Calculations on Mg₂Cu₃SbO₆ in R-3c with r2SCAN yield an average phonon frequency of the Cu atoms of 162 1/cm, an average phonon frequency of the Mg atoms of 331 1/cm, an average phonon frequency of the Sb atoms of 241 1/cm and an average phonon frequency of the O atoms of 487 1/cm.
Calculations on Hg2GeSiP4 in I-4 with r2SCAN yield an average phonon frequency of the Hg atoms of 63 1/cm, an average phonon frequency of the Ge atoms of 190 1/cm, an average phonon frequency of the Si atoms of 343 1/cm and an average phonon frequency of the P atoms of 299 1/cm.
Calculations on InSr₂SbO₆ in P2₁/c with r2SCAN yield an average phonon frequency of the Sr atoms of 135 1/cm, an average phonon frequency of the In atoms of 185 1/cm, an average phonon frequency of the Sb atoms of 248 1/cm and an average phonon frequency of the O atoms of 402 1/cm.
Calculations on Rb2Bi2(SeO3)3F2 in Cm with r2SCAN yield an average phonon frequency of the Rb atoms of 89 1/cm, an average phonon frequency of the Bi atoms of 97 1/cm, an average phonon frequency of the Se atoms of 249 1/cm, an average phonon frequency of the O atoms of 390 1/cm and an average phonon frequency of the F atoms of 240 1/cm.
With r2SCAN, we obtain for Cd₄OS₃ in Pmn2₁ an average phonon frequency of the Cd atoms of 103 1/cm, an average phonon frequency of the O atoms of 387 1/cm and an average phonon frequency of the S atoms of 246 1/cm.
Calculations on Se2S in P1 with r2SCAN+rVV10 yield an average phonon frequency of the Se atoms of 129 1/cm and an average phonon frequency of the S atoms of 229 1/cm.
With r2SCAN, we obtain for Ba2Zn2ClF7 in P21/m an average phonon frequency of the Ba atoms of 96 1/cm, an average phonon frequency of the Zn atoms of 187 1/cm, an average phonon frequency of the Cl atoms of 158 1/cm and an average phonon frequency of the F atoms of 252 1/cm.
With r2SCAN, we obtain for InF2 in C2/c an average phonon frequency of the In atoms of 124 1/cm and an average phonon frequency of the F atoms of 252 1/cm.
Calculations on MnZnMg₂O₄ in I-42m with r2SCAN+U yield an average phonon frequency of the Mg atoms of 356 1/cm, an average phonon frequency of the Zn atoms of 183 1/cm, an average phonon frequency of the Mn atoms of 201 1/cm and an average phonon frequency of the O atoms of 440 1/cm.
Calculations on GaBaF₅ in P2₁2₁2₁ with r2SCAN yield an average phonon frequency of the Ba atoms of 96 1/cm, an average phonon frequency of the Ga atoms of 261 1/cm and an average phonon frequency of the F atoms of 294 1/cm.
With r2SCAN, we obtain for CaPtF6 in P-31c an average phonon frequency of the Ca atoms of 221 1/cm, an average phonon frequency of the Pt atoms of 193 1/cm and an average phonon frequency of the F atoms of 319 1/cm.
With r2SCAN+rVV10, we obtain for Sn2(BF4)F3 in Pnma an average phonon frequency of the Sn atoms of 123 1/cm, an average phonon frequency of the B atoms of 894 1/cm and an average phonon frequency of the F atoms of 297 1/cm.
Calculations on Mo₂La₅O₁₂ in P1 with r2SCAN+U yield an average phonon frequency of the La atoms of 139 1/cm, an average phonon frequency of the Mo atoms of 235 1/cm and an average phonon frequency of the O atoms of 383 1/cm.
With r2SCAN, we obtain for M-type LuTaO4 in C2/c an average phonon frequency of the Lu atoms of 132 1/cm, an average phonon frequency of the Ta atoms of 186 1/cm and an average phonon frequency of the O atoms of 464 1/cm.
With r2SCAN, we obtain for antifluorite SnMg₂ in Fm-3m a DOS-weighted average phonon frequency ωav of 167 1/cm, a θD (from mean phonon frequency) of 319 K, a largest gap in the vibrational density of states (VDOS) of 25 1/cm, a phonon zero-point energy EZP of 31.0 meV per atom and a constant-volume specific heat capacity at 298 K of 0.421 J/(g K). When it is measured, the Debye temperature is 340 K (from elastic constants, from measured elastic constants).
With r2SCAN, we obtain for IrAlLaO₆ in P-31c an average phonon frequency of the La atoms of 111 1/cm, an average phonon frequency of the Al atoms of 396 1/cm, an average phonon frequency of the Ir atoms of 202 1/cm and an average phonon frequency of the O atoms of 453 1/cm.